DFT results

zinc-blende cadmium sulfide, pressure: 2 GPa
functional: PET-OMAD-S (machine-learned potential)
remark: without LO-TO splitting
top zone-centre optical mode: 246 cm^-1
measured: CdS (F-43m): highest zone-centre phonon 246 cm⁻¹ (film, 4.1 nm, 100 K, in situ resonant Raman)

Ba7Ho2Ti7O24 (R3)
functional: r2SCAN
remark: without LO-TO splitting
top zone-centre optical mode: 805 cm^-1

Rb2SbCl5 (I4mm)
functional: r2SCAN+rVV10
remark: without LO-TO splitting
top zone-centre optical mode: 354 cm^-1

Cu2GaAlSe2S2 (C2)
functional: r2SCAN
remark: without LO-TO splitting
top zone-centre optical mode: 417 cm^-1